At the PET-OMAD-S (machine-learned potential) level, OsO2 (P42/mnm) shows an arithmetic mean of the Voigt and Reuss shear moduli of 83.11 GPa, a polycrystalline Young's modulus (Hill) of 227.5 GPa, a second-order elastic constant C11 of 307.9 GPa, a second-order elastic constant C12 of 280.4 GPa, a second-order elastic constant C13 of 217.9 GPa and a second-order elastic constant C33 of 618.5 GPa. According to r²SCAN, of the electrons alone, at long wavelengths, LiMgPS4 (I-4) has a refractive index (RI) of 1.969 and a n_max − n_min of 0.001. At the r²SCAN+rVV10 level, In2Sn17 (P1) shows a static relative permittivity of 24.9. At the DFT-PBEsol level, rock-salt strontium selenide (Fm-3m) ([001] axis strained uniaxially by +1.5%) shows a mh* (harmonic average over directions) of 0.406 m_0, an arithmetic mean of the Voigt and Reuss shear moduli of 28.56 GPa, a polycrystalline Young's modulus (Hill) of 70.23 GPa, a strain energy Es of 1.945 meV atom⁻¹ and a uniaxial stress (tension positive) of 1.406 GPa. At the r²SCAN+U level, Co4O5Zn (I-4m2) shows a calculated density of 5.34 g/cm3 and an E_hull (compound itself excluded from the hull) of 6 meV atom⁻¹. At the DFT-r2SCAN level, AlGePd (F-43m) shows a planar-surface αs of 36 %, a Q_LSP (−ε′/ε″) at 633 nm of 0.25, a reflectivity R(λ = 633 nm) of 48 %, a visible light transmittance of a film 10 nm thick of 40 %, a variation of reflectance R with polarisation at 633 nm of 0 points and a second-largest principal plasma energy ħω_p as a fraction of the largest of 1. According to r²SCAN+rVV10, RbIO3 (rubidium iodate) (R3m) has a V/N of 18.0 A^3/atom. In the lab, RbIO3 (Pm-3m) shows a volume of 18.47 Å³/atom (diffraction). According to DFT-r2SCAN, Ir2MnZr (Pmmm) has an E-modulus of 222 GPa.